Calculated properties

NiRuGaAl (F-43m) / r²SCAN / atomic volume 12.6 A^3/atom
Cu$_5$Ge (C2/m), -2.4% biaxial strain in the (100) plane / GGA-PBEsol / atomic volume 11.7 A^3/atom
AlCuMg (Imma), at 20 GPa / PET-OMAD-S (machine-learned potential) / atomic volume 13.1 A^3/atom
InRb$_2$ScTe$_4$ (I$\bar{4}$2m) / r2SCAN+rVV10 / atomic volume 35.9 A^3/atom
Co$_5$Mo$_3$ (P4/mmm) / r²SCAN / atomic volume 12.6 A^3/atom
Nb$_7$Ta$_2$ (C2/m), at 8 GPa / HSE12s / atomic volume 17.2 A^3/atom
AlCTa$_2$ MAX phase / AM05 / atomic volume 14.1 A^3/atom
Cu$_2$InTe$_3$ (Cc) / r2SCAN+rVV10 / atomic volume 27.8 A^3/atom
Co$_3$CuTaTi (R3m), +1.6% uniaxial strain along [0001] / r²SCAN / atomic volume 12.5 A^3/atom
O$_8$TeWZr (P2) / r²SCAN / atomic volume 12.6 A^3/atom
ordered Ta$_{2.75}$Nb$_{0.25}$Cr (Pm$\bar{3}$m), -1% uniaxial strain along [111] / GGA-PBEsol / atomic volume 16.0 A^3/atom
CMgN$_2$ (R$\bar{3}$m) / r²SCAN / atomic volume 10.9 A^3/atom
CuHfRuSc (F$\bar{4}$3m) / MACE-MPA-0 (machine-learned potential) / atomic volume 17.0 A^3/atom
Cr$_3$MnPd$_{12}$ (P4/mmm) / r²SCAN / atomic volume 14.8 A^3/atom
N$_3$TiZr$_2$ (Immm) / r2SCAN+rVV10 / atomic volume 11.2 A^3/atom
AuCl$_6$HRb$_2$ (I4/mmm) / r2SCAN+rVV10 / atomic volume 25.8 A^3/atom
BaNaTe$_3$Y (Cmcm) / PET-OMAD-S (machine-learned potential) / atomic volume 32.7 A^3/atom
CsSiTe3 (P-1) / DFT-LDA (remark: doubtful: it relaxed to a cell whose proportions differ from the given one's by over 8%) / atomic volume 36.5 A^3/atom
Ga5Al7 (C2/m) / r²SCAN / atomic volume 16.5 A^3/atom
YPdAl4Ge2 (R-3m) / r²SCAN / atomic volume 19.4 A^3/atom
CuAg2Sn4 (C2/m) / optPBE-vdW / atomic volume 23.2 A^3/atom
CaCo$_3$GeSn (P$\bar{6}$m2) / r²SCAN / atomic volume 16.0 A^3/atom
HfBeB2 (Pnma) / r²SCAN / atomic volume 9.9 A^3/atom
BH$_4$Na (Cmcm) / DFT-LDA / atomic volume 8.9 A^3/atom
IrPtRhTi (Pmmm), -1.5% uniaxial strain along [100] / GGA-PBEsol / atomic volume 14.1 A^3/atom
olivine-type Mg$_2$S$_4$Si (Pnma) / r2SCAN+rVV10 / atomic volume 19.8 A^3/atom
calciborite (B$_2$CaO$_4$) (Pccn) / r²SCAN / atomic volume 10.3 A^3/atom; vs measured: volume 10.35 Å³/atom (diffraction)
ordered Sn$_{0.025}$Ge$_{0.625}$Si$_{0.35}$ (P$\bar{4}$) / r²SCAN / atomic volume 22.0 A^3/atom
BaCo2Ge2 (I4/mmm) / r²SCAN / atomic volume 20.2 A^3/atom
Ag$_2$InSb$_2$Sn (R3m) / r²SCAN / atomic volume 25.7 A^3/atom
AgAu$_2$ISe$_3$Te (Cm), +3% uniaxial strain along [001] / vdW-DF3-opt2 (remark: doubtful: it relaxed to a cell whose proportions differ from the given one's by over 8%) / atomic volume 27.6 A^3/atom
BePbPAs (I212121) / PET-OMat-S (machine-learned potential) / atomic volume 22.5 A^3/atom